DFT results

Crystal	Space group	Method	Result	measured
C8H18N2O12Se2V2	P-1, no. 2	r²SCAN+U+rVV10	max. atomic-sphere spin moment ms 0.70 μB	-
Pa1 Te3 Tl2	C2/m, no. 12	r²SCAN+rVV10	max. atomic-sphere spin moment ms 1.08 μB	-
Mn1 Mo1 V4	P4/mmm, no. 123	r2SCAN	max. atomic-sphere spin moment ms 2.16 μB	-
Fe1 S5 Ta2	Cmcm, no. 63	r²SCAN+rVV10	max. atomic-sphere spin moment ms 1.98 μB	-
Ti4NbIr	C2/m	r2SCAN	max. atomic-sphere spin moment ms 0.41 μB	-
Ga2 Ti1 Zr2	P4/mbm, no. 127	r2SCAN	max. atomic-sphere spin moment ms 1.27 μB; energy by which the best altermagnetic configuration is favored over the best non-altermagnetic one -90 meV per magnetic atom	-
α-iron oxyhydroxide	-	r²SCAN+U	max. atomic-sphere spin moment ms 3.92 μB; energy by which the best altermagnetic configuration is favored over the best non-altermagnetic one -13 meV per magnetic atom	ordered moment = 4 μB (α (goethite), for Fe)
HgFeCl14	C2	r²SCAN+rVV10	max. atomic-sphere spin moment ms 3.10 μB	-
O7 Re1 Y3	C2221, no. 20	r2SCAN	max. atomic-sphere spin moment ms 0.83 μB; mean spin-splitting energy over the uppermost 1 eV of the occupied bands 0.012 eV; average spin splitting within 1 eV above the conduction band minimum 0.003 eV; energy by which the best altermagnetic configuration is favored over the best non-altermagnetic one 1.5 meV per magnetic atom	-
B4 O7 V1	Cmcm, no. 63	r²SCAN+U	max. atomic-sphere spin moment ms 2.26 μB	-
In2 Ti1 Zr2	C2/m, no. 12	r2SCAN	max. atomic-sphere spin moment ms 1.13 μB	-
NbCoRhPt	Pmmm	r2SCAN	max. atomic-sphere spin moment ms 1.65 μB	-
Mg14 V1 Zn1	Amm2, no. 38	r2SCAN	max. atomic-sphere spin moment ms 2.98 μB	-
V2CSe2	P-3m1	r²SCAN+rVV10	max. atomic-sphere spin moment ms 0.19 μB	-
Br10 La6 Mn1	P-1, no. 2	r²SCAN+rVV10	max. atomic-sphere spin moment ms 3.25 μB	-
Ir1 Li1 Mg1 O4	Imma, no. 74	r2SCAN	max. atomic-sphere spin moment ms 0.82 μB; energy by which the best altermagnetic configuration is favored over the best non-altermagnetic one -24 meV per magnetic atom	-
O6 Rh1 Ru1 Sr2	C2/m, no. 12	r2SCAN	max. atomic-sphere spin moment ms 1.46 μB	-
Ac1 Np2 O9 Rb3	P-3m1, no. 164	r²SCAN+U	max. atomic-sphere spin moment ms 1.08 μB	-
Fe1 Mn1 O6 Si2	C2/c, no. 15	r²SCAN+U	max. atomic-sphere spin moment ms 4.23 μB	-
ferrosilite (ferrous metasilicate)	Pbca, no. 61	r²SCAN+U	max. atomic-sphere spin moment ms 3.48 μB; energy by which the best altermagnetic configuration is favored over the best non-altermagnetic one -0.7 meV per magnetic atom	-
In1 Sb2 Ti8	C2/m, no. 12	r2SCAN	max. atomic-sphere spin moment ms 1.03 μB	-
Co1 La2 Pt3 Si4	P-4m2, no. 115	r2SCAN	max. atomic-sphere spin moment ms 1.44 μB	-
Mn1 Zn6 Zr2	P-3m1, no. 164	r2SCAN	max. atomic-sphere spin moment ms 3.55 μB	-
Mg1 Te4 Tl2 U1	P2/m, no. 10	r²SCAN+rVV10	max. atomic-sphere spin moment ms 2.23 μB	-
F6 H1 Hg1 Rb2	C2/m, no. 12	r2SCAN	max. atomic-sphere spin moment ms 0.33 μB	-
Al1 Au8 Mn2	C2/m, no. 12	r2SCAN	max. atomic-sphere spin moment ms 4.26 μB	-
Al3 Cu2 Fe1 Hf1 Zr2	Amm2, no. 38	r2SCAN	max. atomic-sphere spin moment ms 1.70 μB	-
Ge1 Mn1 Sr1	P4/nmm, no. 129	r²SCAN+rVV10	max. atomic-sphere spin moment ms 4.00 μB	ordered moment = 3.29 μB (powder, for Mn, neutron diffraction)
Ag1 Mg2 Zr1	P4/mmm, no. 123	r2SCAN	max. atomic-sphere spin moment ms 0.48 μB	-
Mn1 O6 Pd2	Pnnm, no. 58	r2SCAN	max. atomic-sphere spin moment ms 2.42 μB; energy by which the best altermagnetic configuration is favored over the best non-altermagnetic one -9.4 meV per magnetic atom	-
BiGaCr2S6	P21/m	r2SCAN	max. atomic-sphere spin moment ms 2.78 μB	-
Cl6 Mn1 Tl2	Fm-3m, no. 225	r²SCAN+U+rVV10	max. atomic-sphere spin moment ms 3.13 μB	-